Simulation summary

C₄H₁₂CuN₈ (P1̄, no. 2) was studied in r2SCAN+rVV10, where its hole eff. mass (11° from a) equals 11 m₀ and its mh* (18° from c) equals 29 m₀. Fe₃Ni₂Cs₅O₁₀ (Cc, no. 9) was studied in r2SCAN+U, where its ΔHf equals -1.41 eV per atom. Within r2SCAN, VPaLiO₅ (C2/c, no. 15) is found to have an absolute value of the spin moment μS at the V site (SOC included) of 0.67 μB and a total spin magnetic moment with spin-orbit coupling of 0.99 μB per formula unit. Within r2SCAN+U, with Eu³⁺ and U = 5 eV, CsEuScF7 (Cmcm) (U: 5, valence: 3) is found to have an energy position of the topmost occupied 4f state from r²SCAN+U of -1.6 eV and a lowest-lying empty 4f level position calculated with r2SCAN + Hubbard U of 3.7 eV. Within r2SCAN+rVV10, a trigonal PdTe₂(0001)/cubic VIr₃(111) stack is found to have a work per unit area to separate the interface into two free surfaces of 2.35 J m⁻², a minimum interfacial distance of 2.58 angstrom and a contact potential difference Φ(PdTe₂) − Φ(VIr₃) of -0.61 eV. Within r2SCAN, InAg₅La₆ (Cmmm, no. 65) is found to have a C11 of 74.0 GPa, a C12 of 31.1 GPa, a C13 of 46.8 GPa, a C22 of 78.9 GPa, a C23 of 46.9 GPa and a C33 of 70.1 GPa. Within r2SCAN+rVV10, melt-quenched amorphous As₀.₄₂Sb₀.₀₆Se₀.₅₂ (remark: a learned potential made the glass) is found to have a mean Born effective charge (BEC) on arsenic atoms of 1.25 e, a mean Born effective charge (BEC) on antimony atoms of 2.72 e and a mean Born effective charge (BEC) on selenium atoms of -1.32 e. C₁₂H₁₂Br₂CuN₂ (C2/c, no. 15) was studied in r2SCAN+rVV10, where its local magnetic moment on N equals 0.05 μB, its local magnetic moment on Cu equals 0.58 μB and its local magnetic moment on Br equals 0.09 μB. sodium chlorate (NaClO₃) (P2₁3, no. 198) was studied in MS2, where its ΔHf equals -0.63 eV per atom. In the lab, it shows a formation enthalpy of -365.8 kJ/mol (cubic). pyrochlore terbium titanate was studied in r2SCAN, where its mean net atomic charge of Tb from Bader analysis equals 2.22 e, its mean net atomic charge of Ti from Bader analysis equals 2.38 e and its mean net atomic charge of O from Bader analysis equals -1.32 e. Zn₈Ir₄Ca (I4/mmm, no. 139) was studied in r2SCAN, where its wavelength of the dip in reflectivity equals 400 nm and its reflectivity at the dip equals 34 %. Within r2SCAN, Tc₂CsF₁₁ (Ibam, no. 72) is found to have a mean Cs Bader volume of 37.4 Å³, a mean Tc Bader volume of 9.3 Å³ and a mean F Bader volume of 16.2 Å³. Within r2SCAN+U, Li3MnAl2O6 (P-1) is found to have a volume of 9.6 Å^3/atom. Within r2SCAN+rVV10, Sr(001) on NbC(001) (rock salt structure) is found to have a reversible work per unit area to separate the interface into two free surfaces of 1.30 J m⁻², an adhesion work (no more than twice the surface energy of the metal) of 0.84 J m⁻², a contact angle (CA) of 0 deg and an interfacial separation of 2.70 angstrom. Within r2SCAN+U, FeMgF₆ (P1̄, no. 2) (300 K) is found to have an a-axis lattice thermal conductivity of 4.4 W/m·K, a b-direction phonon thermal conductivity kph of 3.8 W/m·K and a c-axis phonon thermal conductivity kph of 5.4 W/m·K. GaRh₄ZrMg₂ (P4/mmm, no. 123) was studied in r2SCAN, where its volume equals 15.0 Å^3/atom. Within HSE06, elpasolite ScNaK₂F₆ (Fm3̄m, no. 225) is found to have a clamped-ion dielectric permittivity ε(∞) of 1.97, a real part of the refractive index of 1.40, a Δn of 0.000, an optical reflectivity at photon energies below Eg of 0.028 and an electronic contribution to the polarizability of 8.77 Å³ per formula unit. Within r2SCAN+rVV10, CrAuBaTe₃ (P2₁/m, no. 11) is found to have a largest sphere-integrated spin magnetic moment of 3.23 μB. AgYBaSSe₂ (Cmcm, no. 63) was studied in HSE06, where its theoretical E_gap equals 2.24 eV. the GaPSb (Sb content 56.25%)/InP interface on a (001) InP substrate was studied in HSE06 with spin–orbit coupling, where its CBM of InP relative to GaP₀.₄₃₇₅Sb₀.₅₆₂₅ equals -0.390 eV, its VBM of GaP₀.₄₃₇₅Sb₀.₅₆₂₅ relative to InP equals 0.773 eV, its theoretical energy gap of GaP₀.₄₃₇₅Sb₀.₅₆₂₅ equals 1.002 eV and its theoretical energy gap of InP equals 1.384 eV. a cubic GaSb(100)/cubic InAs(100) stack, lattice match 3 was studied in r2SCAN+rVV10, where its minimum distance across the interface equals 2.49 angstrom. Within TPSS, Ir₆CrTi (P6̄m2, no. 187) is found to have a density of states within about 0.2 eV of the Fermi energy of 0.526 states/eV per atom. C₁₅H₁₃ClN₄O (P1̄, no. 2) was studied in r2SCAN+rVV10, where its H–N nearest-neighbor distance equals 1.02 angstrom, its C–H nearest-neighbor distance equals 1.08 angstrom, its C–O nearest-neighbor distance equals 1.24 angstrom, its C–N nearest-neighbor distance equals 1.31 angstrom, its NN C–C separation equals 1.38 angstrom and its C–Cl nearest-neighbor distance equals 1.74 angstrom. Within HSE06, a Hf atom occupying an Al lattice site adjacent to a native N interstitial in aluminium nitride (AlN) is found to have a metastable transition level ε(0/-) measured from the VBM of 5.31 eV, a metastable transition level ε(0/-) measured down from the CBM of 0.28 eV, a metastable transition level ε(-/2-) measured from the VBM of 3.40 eV and a metastable transition level ε(-/2-) measured down from the CBM of 2.20 eV. V₂Lu₂O₇ (P1̄, no. 2) was studied in r2SCAN+U, where its site magnetic moment (max.) equals 1.24 μB, its μ_0M_s equals 0.15 T and its energy advantage of parallel spin alignment over the best alternative arrangement equals 1 meV per magnetic atom. In the lab, V2Lu2O7 (Fd-3m) shows an ordered moment of 0.97 μB (powder, for V, 5 K, SQUID saturation moment per V) and a net moment of 0.176 μB/atom (at 5 K, by magnetisation measurements, on a polycrystal). Li2PtO3 (C2/m) was studied in r2SCAN, where its E(VB) − E(VB−1) equals 0.01 eV. Within BEEF-vdW, Au3BiSe4 (I-42m) is found to have a volume of 29.5 Å^3/atom. Within r2SCAN shifted to the HSE06 gap, Tl4PbU3O12 (Im-3m) is found to have a threshold energy for direct absorption of 10 per micrometer of 4.15 eV, a direct optical absorption coefficient α at λ = 589 nm of 0.00 per μm and a photovoltaic efficiency limit of a 0.5 μm film from direct optical transitions of 0.8 %. Ga₃Al₃P₅As (P1, no. 1) was studied in HSE06, where its theoretical E_gap equals 2.16 eV. BaSiO3 (P63/mmc) (temperature: 300, mass of: Si, mass: 58.7) was studied in Boltzmann equation in r2SCAN, with Si's mass set to 58.7, where its directionally averaged κL at room temperature from the r2SCAN phonon BTE with one element's mass altered equals 14.57 W/m·K, its maximum directional κL at room temperature from the r2SCAN phonon Boltzmann transport equation with one element's mass modified equals 36.30 W/m·K, its minimum over directions of the lattice thermal conductivity κl at room temperature from r2SCAN Boltzmann transport with mass substitution on one element equals 3.70 W/m·K, its r2SCAN-BTE phonon thermal conductivity anisotropy factor (highest/lowest direction) at room temperature after changing the atomic mass of one element equals 9.81, its isotopically pure average lattice thermal conductivity at room temperature (r2SCAN, BTE, one element's mass changed) equals 15.13 W/m·K and its mean phonon Γ/ω at room temperature (r2SCAN BTE, atomic mass of one species altered) equals 2.51 %. Within r2SCAN, Mg4Zr (I4/mmm) is found to have an optical dielectric constant (real part, 633 nm) of -6.9 and an ε″(633 nm) of 31. Within r2SCAN, Zr₂HfMgC (P4/mmm, no. 123) is found to have a volume of 19.1 Å^3/atom.